Crystal, Space group, Case, Functional, Remark, Result, experiment
Ag6IrF12, R-3, -, r2SCAN, -, DOS-weighted average phonon frequency ωav 193 cm-1; TD derived from the average phonon frequency 370 K; largest gap in the phonon spectrum 84 cm-1; ZPE 35.9 meV/atom; constant-volume specific heat capacity at 298 K 0.403 J/(g K), -
2H-tungsten diselenide, -, vacancy-vacancy pair (V_{Se}–V_{W}), HSE06, v_Se–v_W(-3) may not be converged, binding energy of the complex (energy cost of separating the pair) for V_{Se}′ + V_{W}′′ -> (V_{Se}–V_{W})′′′ 1.58 eV, -
AuSe2O5, C2/c, at 300 K, r2SCAN+rVV10, -, median mean free path of heat-carrying phonons 25 nm; median velocity of the phonons responsible for heat conduction 1.7 km s⁻¹; median phonon scattering time for heat-carrying modes 16 ps, -
Ba2Pd3CuGa4, P-4m2, -, r2SCAN, -, ωp 4.52 eV; r.m.s. Fermi speed 5.84 ×10⁵ m/s; ρλ 14.5 ×10⁻¹⁶ Ω m²; smallest intraband plasma frequency 3.25 eV; Drude plasma energy (maximum over directions) 5.04 eV; resistivity–mean free path product along the best axis 11.5 ×10⁻¹⁶ Ω m², -
Heusler TiPd2In, -, -, HSE06, -, lowest Γ-point phonon frequency excluding acoustic modes (imaginary reported as negative) 76.73 cm-1, -
RbGdSeS, P2/m, -, r2SCAN, without LO-TO splitting, highest optical phonon frequency at Γ 240 cm-1, -
lithium hexafluorotantalate, R-3, -, G0W0 from r2SCAN, -, theoretical G₀W₀ gap 11.14 eV, -
TiTa5W2, I4/mmm, -, r2SCAN, -, absorption cross section per unit volume of a small sphere in water from 400 to 700 nm 14 μm²/μm³; absorption cross section per unit volume of a small sphere in water from 700 to 1350 nm 5.5 μm²/μm³, -
CdHg3S3Te, R3m, -, vdW-DF3-opt1, -, theoretical band gap 0.00 eV, -
Y4TiP5, I4/m, -, PET-OMat-S (machine-learned potential), without LO-TO splitting, highest optical phonon frequency at Γ 317 cm-1, -
YIrSbO, P4/nmm, -, r2SCAN, -, Sb 5p PDOS per atom integrated over occupied states 3.4; centroid of the occupied Sb 5p PDOS (EF = 0) -4.51 eV; O 2p PDOS per atom integrated over occupied states 4.9; centroid of the occupied O 2p PDOS (EF = 0) -5.31 eV, -
BaLi2O2, I41/amd, -, rigid-ion Morse (force field), -, lowest Γ-point phonon frequency excluding acoustic modes (imaginary reported as negative) -86.32 cm-1, -
TiV2Cr, Immm, -, r2SCAN, -, stiffness coefficient c11 159 GPa; stiffness coefficient c12 42.4 GPa; stiffness coefficient c13 73.1 GPa; stiffness coefficient c22 175 GPa; stiffness coefficient c23 99.9 GPa; stiffness coefficient c33 209 GPa, -
Pm-3m TmMg(100) on P4/mcc TaTe4(110), -, -, r2SCAN+rVV10, -, W_sep 2.93 J m⁻²; minimum distance across the interface d_min 2.85 Å; contact potential difference Φ(TmMg) − Φ(TaTe4) -0.808 eV, -
NiRhP, P4/nmm, -, r2SCAN, without LO-TO splitting, highest optical phonon frequency at Γ 475 cm-1, -
ScSb2Se2S2Br, C2/m, -, rVV10, -, lowest Γ-point phonon frequency excluding acoustic modes (imaginary reported as negative) 46.75 cm-1, -
AuSn2Te, R3m, -, r2SCAN+rVV10, -, formation energy -0.10 eV per atom, -
Ba2AuP, Fm-3m, "biaxially strained by +1.5% in the (111) plane, cell otherwise fixed", HSE06, -, theoretical band gap 1.01 eV, -
Ba2LaVO6, Fm-3m, -, r2SCAN, -, formation energy -3.09 eV per atom, -
CuPuCl6, C2/m, -, r2SCAN+rVV10, -, hole effective mass at 2° from [10−1] 0.75 m0; hole effective mass at 2° from [101] 10 m0, -
LiCl·H2O, Cmcm, valence-band holes, r2SCAN + spin-orbit coupling, -, thermoelectric power at 900 K and a carrier density of 1e+18 cm⁻³ 881 μV K⁻¹; thermoelectric power at 900 K and a carrier density of 1e+19 cm⁻³ 683 μV K⁻¹; thermoelectric power at 900 K and a carrier density of 1e+20 cm⁻³ 485 μV K⁻¹; thermoelectric power at 900 K and a carrier density of 1e+21 cm⁻³ 289 μV K⁻¹, -
LiSr3As2H, Pnma, -, r2SCAN, -, formation energy -1.18 eV per atom, -
CaLa2SnO6, P21/c, -, r2SCAN+rVV10, -, formation energy -3.19 eV per atom, -
YbGa5, I4/mmm, -, r2SCAN, -, unscreened free-carrier plasma energy ħω_p 4.58 eV; smallest eigenvalue of the unscreened plasma frequency tensor 2.49 eV; lowest plasmon energy ħω_pl 13.82 eV; plasmonic figure of merit −ε′/ε″ at 633 nm 0.05; solar energy absorption of an opaque layer 37 %; luminous transmittance T_lum for a 10 nm thin film 15 %, -
CuInCrS4, Imma, -, r2SCAN, -, PDOS(EF) of copper 3d orbitals per eV per atom of Cu 0.73; PDOS(EF) of indium 5s orbitals per eV per atom of In 0.007; PDOS(EF) of indium 5p orbitals per eV per atom of In 0.036; PDOS(EF) of chromium 3d orbitals per eV per atom of Cr 0.28; PDOS(EF) of sulfur 3p orbitals per eV per atom of S 0.50, -
C9H21P, P-1, "vacancy on the H sublattice (V_{H}), on the 2i (0.21, 0.45, 0.49) site", r2SCAN+rVV10 with HSE06 band edges, -, zero-phonon energy for hole capture at a centre of charge -1 3.89 eV; relaxation energy for hole capture in charge state -1 0.56 eV; average vibrational quantum for hole capture by a center of charge -1 89 meV; classical NMP hole-capture barrier (initial charge state -1) 4.95 eV; peak photon energy emitted if hole capture by the -1 charge state is radiative 3.33 eV; FWHM at 300 K of the luminescence from hole capture by a centre of charge -1 0.54 eV, -
AgScP2O7, P21/c, -, r2SCAN, -, average on-site force constant of Ag 41 N/m; average on-site force constant of Sc 268 N/m; average on-site force constant of P 1005 N/m; average on-site force constant of O 359 N/m, -
α-sodium manganese dioxide, C2/m, -, r2SCAN+U, -, density of states effective mass for electrons 4.9 m0; Nc at 300 K 2.8e+20 cm^-3; ΔE to next CB (same spin) 1.21 eV; hole effective mass mp* 3.3 m0; density of states effective mass of holes 9.3 m0; effective density of states in the valence band at 300 K 7.1e+20 cm^-3, -
La2NbAg, Pmma, -, r2SCAN, -, formation energy 0.12 eV per atom, -
Na2HgCdBr6, R3, -, r2SCAN+rVV10, -, density of states effective mass for electrons 0.38 m0; Nc at 300 K 5.8e+18 cm^-3; ΔE to next CB 3.33 eV; hole effective mass mp* 2.1 m0; density of states effective mass of holes 8.8 m0; effective density of states in the valence band at 300 K 6.5e+20 cm^-3, -
U2Ni21B6, Fm-3m, -, r2SCAN, -, cell volume per atom 10.1 Å^3/atom, volume = 10.40 Å³/atom (diffraction)
Zr2W4Al3C3, C2/c, -, r2SCAN, -, theoretical band gap 0.00 eV, -